Task: estimate the r2SCAN+rVV10 result for triclinic C₇H₉NO₂ [P1̄].
Answer: atomic volume 8.1 Å³ per atom
Experimentally, it has a volume of 8.81 Å³/atom (294 K, diffraction).